Simulation summary

At the r2SCAN+rVV10 level, BiNiLa$_{2}$ [Pnma] shows an average volume per atom of 28.7 Å^3/atom.
At the r2SCAN+rVV10 level, InSr$_{2}$BaN [P4/mmm] shows an average volume per atom of 30.9 Å^3/atom.
According to DFT (PBEsol), WVSi$_{2}$C$_{4}$ [P3m1] has an average volume per atom of 11.0 Å^3/atom.
According to r2SCAN+U, MgF2 [Pnma] has an average volume per atom of 11.6 Å^3/atom. Experiment gives MgF2 (P42/mnm) a volume of 10.73 Å³/atom (diffraction).
According to DFT (PBEsol), Mg2Pb2SSe3 [P3m1] has an average volume per atom of 30.8 Å^3/atom.
At the OFR2 level, Ni2ZnGe [Fm-3m] shows an average volume per atom of 11.7 Å^3/atom.
According to PET-OMAD-S (machine-learned potential), VYSrBaO$_{6}$ [I-4] has an average volume per atom of 13.4 Å^3/atom.
According to r2SCAN+rVV10, Sn$_{4}$SbTeSe$_{2}$ [P2/m] has an average volume per atom of 28.1 Å^3/atom.